Rb2CsKAg4S4 [C2/m, #12], -1% biaxial strain in the (100) plane by evGW0@r2SCAN => calculated direct band gap 1.226 eV
YTeH [P-6m2, #187] by DFT-HSE06 => calculated direct band gap 2.265 eV
Zn2SnPbW2O12 [P-3, #147], on the lattice of Zn2SnGeW2O12 by evGW0@r2SCAN => calculated direct band gap 3.406 eV
C3Se2 [Cmce, #64] by HSE06+D3(BJ) => calculated direct band gap 2.047 eV, hole effective mass (harmonic mean over directions) 0.602 m_0
PbZrO3 [Amm2], +1.5% shear strain between [100] and [010] by QSGW => calculated direct band gap 4.684 eV
CS2 (carbon bisulfide) [Pbcn, #60], at 1.5 GPa by HSE06+D3(BJ) => calculated direct band gap 3.491 eV
r-BN [R3m], at 3 GPa by non-SCC DFTB+LJ (tight binding) => calculated direct band gap 3.979 eV; vs experiment: BN (hexagonal (h-BN), P63/mmc): smallest direct gap 6.45 eV (film, doped, 300 K, photocurrent excitation spectroscopy)
BaGe7P10 [P1] by rev-vdW-DF2 => calculated direct band gap 0.946 eV